| Compound | Symmetry | Case | Functional | Remark | Result | experiment |
|---|---|---|---|---|---|---|
| (Al2O3)0.316(BaO)0.316(SiO2)0.224(CaO)0.145 glass | - | - | r²SCAN+rVV10 | a learned potential made the glass | density (d) 3.612 g/cm3; tensile modulus 73.064 GPa; average cation coordination number 5.068; bond length averaged over all bonds 2.189 Å; formation energy E_f -3.243 eV/atom | - |
| Hf9Ni11 | I4/m | at a pressure of 4 GPa | DFT-HSE06 | - | average volume per atom 15 A^3/atom | - |
| Sc4AsS2 | Cmcm | - | DFT-r2SCAN | - | hyperbolic bandwidth 0.00 eV; CIELAB chroma C*ab 7; color coordinate L* 71; CIE a* 1; CIELAB b* 7; smallest principal value of ħω_p 2.19 eV | - |
| 6H-SiC (0001) with a MgAu overlayer | - | - | DFT-r2SCAN | - | specific interface energy γi 2.14 J/m^2 | - |
| Pd4Au5Bi | C2/m | - | DFT-r2SCAN | - | resistivity × MFP, worst axis 21.2 ×10⁻¹⁶ Ω m² | - |
| NaHoP2O7 | P21/c | temp. 300 K | DFT-r2SCAN | - | phonon frequency at which cumulative κ_lat reaches 50% of the total 46 1/cm; phonon frequency at which cumulative κ_lat reaches 90% of the total 220 1/cm | - |
| CaZrHf2O7 | C2 | biaxial ε∥ = +2%, (001) plane | DFT-r2SCAN | - | energy relative to the unstrained structure 7.200 meV/atom; average in-plane normal stress (+ tensile, − compressive) 3.672 GPa | - |
| Ce3Al | P63/mmc | - | MS2 | - | E_form -0.2 eV/atom | formation enthalpy = -110 kJ/mol, or -0.28 eV per atom (at 300 K, by direct isoperibol calorimetry) |
| LaIO5 | C2/c | - | DFT-r2SCAN | - | density-of-states mass of conduction electrons 0.59 mₑ; electron effective density of states (Nc) at 300 K 1.1e+19 cm^-3; energy distance from the lowest conduction band to the next 1.76 eV; hole effective mass mp* 3.6 mₑ; DOS effective mass m*_DOS (holes) 3.7 mₑ; NV (300 K) 1.8e+20 cm^-3 | - |
| AgF3 | P6122 | - | DFT-r2SCAN | - | me* (∥ ab) 2.0 mₑ; electron effective mass along [001] 1.2 mₑ | - |
| Mg2InPN4 | Pmn21 | - | AMSET without the carriers' screening of phonons (r²SCAN's bands fitted to HSE06's, with spin-orbit coupling) | - | fraction of hole scattering due to polar phonons in the pure crystal at 900 K 84 %; AMSET p-type PF_best/PF_worst at 900 K and the optimal doping for the best axis 5.9; AMSET best-axis power factor S²σ at optimal hole doping at 900 K 5.6 μW/(cm K²); electrical conductivity σ computed with AMSET for 10¹⁹ cm⁻³ hole doping at 900 K 2 S/cm; μp from AMSET at 900 K and 10¹⁹ holes/cm³ 1 cm² V⁻¹ s⁻¹ | - |
| PaAs | Fm-3m | - | r²SCAN+rVV10 | - | bulk modulus B 127 GPa | - |
| La2MgPtO6 | P21/c | La antisite on the Pt site (La_Pt), in the growth limit that most favours this defect | r²SCAN with HSE06 band edges | further charges may be stable | defect formation energy at the valence band maximum (q = 0) 3.63 eV; defect formation energy at the valence band maximum (q = -1) 4.23 eV | - |
| Y2Ni3RuSi4 | P-4m2 | - | DFT-r2SCAN | - | E_form -0.9 eV/atom | - |
| ScCo6Ga5 | Cmmm | - | DFT-r2SCAN | - | resistivity × MFP, worst axis 36.4 ×10⁻¹⁶ Ω m² | - |
| Cd2SnAs4 | Pnma | at 300 K | r²SCAN+rVV10 | - | median free path of the heat carriers 100 nm; median heat-carrier speed 1.6 km s⁻¹; τ_median of heat-conducting phonons 59 ps | - |
| sinoite (Si2ON2) | - | N vacancy (V_N), in the growth limit that most favours this defect | r²SCAN with HSE06 band edges | further charges may be stable | defect formation energy at the valence band maximum (q = +1) 0.61 eV; defect formation energy at the valence band maximum (q = 0) 3.59 eV; defect formation energy at the valence band maximum (q = -1) 7.32 eV; defect formation energy at the valence band maximum (q = -2) 13.41 eV; defect formation energy at the valence band maximum (q = -3) 20.48 eV | - |
| Sr2MnWO6 | C2/m | - | r²SCAN+U | - | effective electron mass at 3° to the c direction 1.5 mₑ; conduction-band effective mass along b 2.4 mₑ; electron effective mass at 3° from the normal to the bc plane 5.3 mₑ | - |
| HgAlSBr | P3m1 | - | PET-MAD-S 1.6+D3(BJ) (machine-learned potential) | - | VRH shear modulus G 11.88 GPa; modulus of elasticity (Hill average) 30.54 GPa; elastic tensor component C11 67.42 GPa; elastic tensor component C12 22.91 GPa; elastic tensor component C13 6.61 GPa; elastic tensor component C33 29.68 GPa | - |
| CaPS4 | P-1 | - | DFT-HSE06 | - | computed VBM–CBM gap 3.4 eV | - |
| Ti4Cr3C2N5 | R3m | in the Hf4Cr3C2N5 lattice | PBEsol+DMFT | - | computed VBM–CBM gap 0.0 eV | - |
| LaCo2Ge2 | I4/mmm | - | r²SCAN+rVV10 | - | electronic density of states near the Fermi level (within about 0.4 eV) 0.748 states/eV per atom | - |
| Co3Ni | Pm-3m | - | DFT-PBEsol | - | ħω_p (majority spin) 5.4 eV; majority-spin electronic density of states N_↑(EF) 0.15 per eV per atom; λ (majority spin) 0.062; majority-spin transport electron-phonon coupling constant 0.061; minority-spin plasma energy 4.1 eV; N(EF) for minority spin 1.07 per eV per atom | - |
| Fe4Co4PtNi | Amm2 | - | PBEsol+DMFT | - | largest long-lived d-shell local moment in the paramagnetic state 2.078 μB; max. d-shell μ_inst 2.511 μB | - |